Formula  Space group  Case  experimental value  Functional  Result
TiMo2  I4/mmm  on the lattice of WMo2  -  PET-MAD-S 1.6 (machine-learned potential)  softest optical mode frequency at q = 0 (negative if unstable) 204.9 1/cm
C15 LaRu2  Fd-3m  -  -  PBEsol  softest optical mode frequency at q = 0 (negative if unstable) -51.56 1/cm
EuGa2S2Se2  Pm  -  -  PET-OMat-S (machine-learned potential)  softest optical mode frequency at q = 0 (negative if unstable) 42.20 1/cm
TiWGe2  P4mm  -  -  r2SCAN  softest optical mode frequency at q = 0 (negative if unstable) 119.1 1/cm; ab-plane electron-phonon resistivity at 300 K 13.71 μΩ·cm; phonon-limited resistivity along the c axis at 300 K 50.62 μΩ·cm; λ 0.416; electronic MFP λe (T = 300 K) 6.830 nm
LiZnPS4  I-4  external pressure of 1.5 GPa  -  PBEsol  softest optical mode frequency at q = 0 (negative if unstable) 80.90 1/cm; Tr(κL)/3 at 300 K 3.705 W/(m·K); basal-plane (⊥ c) lattice thermal conductivity at T = 300 K 3.395 W/(m·K); c-axis lattice thermal conductivity at 300 K 4.325 W/(m·K); κl,avg (300 K, no isotope scattering) 3.734 W/(m·K)
ScCd2NbO6  P4/mmm  -  -  PET-OMat-S (machine-learned potential)  softest optical mode frequency at q = 0 (negative if unstable) -223.6 1/cm
3R-CaSi2  -  -  -  r2SCAN  softest optical mode frequency at q = 0 (negative if unstable) 169.7 1/cm
fluorite-type PtAl2  Fm-3m  at 3 GPa  -  PET-OMat-S (machine-learned potential)  softest optical mode frequency at q = 0 (negative if unstable) 229.4 1/cm
ceria (CeO2)  -  (001) in-plane biaxial strain of -1%  -  SevenNet-0 (machine-learned potential)  softest optical mode frequency at q = 0 (negative if unstable) 238.3 1/cm
Ni2In-type Rb2S  -  -  -  PBEsol  softest optical mode frequency at q = 0 (negative if unstable) 25.16 1/cm; orientationally averaged electronic relative permittivity εr,∞ 3.932
GaAs  -  +2.4% strain applied along the [110] axis  -  LDA  softest optical mode frequency at q = 0 (negative if unstable) 263.7 1/cm
w-BN  -  +2.25% shear deformation between [11-20] and [0001]  unstrained BN (cubic, F-43m): thermal conductivity 6 W/(cm K) (300 K); unstrained BN (h-BN, P63/mmc): thermal conductivity 390 W/(m K) (in the basal plane, 298 K); unstrained BN (hexagonal, P63/mmc): thermal conductivity 3 W/(m K) (along c, approximate value)  PBEsol  softest optical mode frequency at q = 0 (negative if unstable) 467.9 1/cm; Tr(κL)/3 at 300 K 705.9 W/(m·K); basal-plane (⊥ c) lattice thermal conductivity at T = 300 K 721.4 W/(m·K); c-axis lattice thermal conductivity at 300 K 674.9 W/(m·K); κl,avg (300 K, no isotope scattering) 1304 W/(m·K)
BGaP2  R3m  -  -  PET-OMat-S (machine-learned potential)  softest optical mode frequency at q = 0 (negative if unstable) 126.1 1/cm
Ga3NP2  Imm2  -  -  PBEsol  softest optical mode frequency at q = 0 (negative if unstable) 102.6 1/cm; Tr(κL)/3 at 300 K 43.83 W/(m·K); κl,avg (300 K, no isotope scattering) 45.41 W/(m·K)
BaAg2O2  I4_1/amd  -  -  r2SCAN  softest optical mode frequency at q = 0 (negative if unstable) 33.70 1/cm
TlMgBi  P4/nmm  -  -  PBEsol  softest optical mode frequency at q = 0 (negative if unstable) 32.79 1/cm
tetragonal Pt2Si  -  external pressure of 1.5 GPa  -  RPBE  softest optical mode frequency at q = 0 (negative if unstable) 128.2 1/cm
NbRuSi  F-43m  -  -  LDA  softest optical mode frequency at q = 0 (negative if unstable) 206.1 1/cm
rock-salt HfN  -  (001) in-plane biaxial strain of +3%  -  PBE  softest optical mode frequency at q = 0 (negative if unstable) 403.1 1/cm
In2PAs  R-3m  -  -  GFN1-xTB (tight binding)  softest optical mode frequency at q = 0 (negative if unstable) 130.2 1/cm
TaNbO4  Pmmm  -  -  MACE-MPA-0 (machine-learned potential)  softest optical mode frequency at q = 0 (negative if unstable) 50.21 1/cm
1T-SnS2  -  (0001) in-plane biaxial strain of -0.5%  -  PET-OMat-S+D3(BJ) (machine-learned potential)  softest optical mode frequency at q = 0 (negative if unstable) 201.9 1/cm
zinc-blende AlAs  F-43m  -3% uniaxial strain along [111]  unstrained AlAs (F-43m): thermal conductivity 84 W/(m K) (bulk, approximate value); unstrained AlAs (zincblende, F-43m): thermal conductivity 91 W/(m K) (298 K)  PBEsol  softest optical mode frequency at q = 0 (negative if unstable) 357.7 1/cm; Tr(κL)/3 at 300 K 71.78 W/(m·K); basal-plane (⊥ c) lattice thermal conductivity at T = 300 K 73.53 W/(m·K); c-axis lattice thermal conductivity at 300 K 68.27 W/(m·K); κl,avg (300 K, no isotope scattering) 71.78 W/(m·K)
Ta2RuAg  I4/mmm  -  -  PBEsol  softest optical mode frequency at q = 0 (negative if unstable) 118.0 1/cm; ab-plane electron-phonon resistivity at 300 K 25.07 μΩ·cm; phonon-limited resistivity along the c axis at 300 K 29.98 μΩ·cm; λ 0.817; electronic MFP λe (T = 300 K) 3.950 nm
In2PSb  R-3m  -  -  PET-OMat-S (machine-learned potential)  softest optical mode frequency at q = 0 (negative if unstable) 60.29 1/cm
Cs2SeCl6  Fm-3m  -  -  PBEsol  softest optical mode frequency at q = 0 (negative if unstable) 47.74 1/cm
LaRhGa3  I4mm  -  -  r2SCAN  softest optical mode frequency at q = 0 (negative if unstable) 70.21 1/cm
MgAl2O4 spinel  Fd-3m  -  thermal conductivity 19 W/(m K) (295 K)  PBEsol  softest optical mode frequency at q = 0 (negative if unstable) 253.3 1/cm; Tr(κL)/3 at 300 K 33.36 W/(m·K); κl,avg (300 K, no isotope scattering) 33.76 W/(m·K)
ScInAl2N4  P4mm  -  -  SevenNet-l3i5+D3(BJ) (machine-learned potential)  softest optical mode frequency at q = 0 (negative if unstable) -175.1 1/cm
TiNi2Pt  Fm-3m  -  -  PBEsol  softest optical mode frequency at q = 0 (negative if unstable) 147.3 1/cm
TaWSi  P3m1  -  -  PET-MAD-S 1.6 (machine-learned potential)  softest optical mode frequency at q = 0 (negative if unstable) 80.33 1/cm
Ti2CuAl  P4/mmm  -  -  PBEsol  softest optical mode frequency at q = 0 (negative if unstable) 160.1 1/cm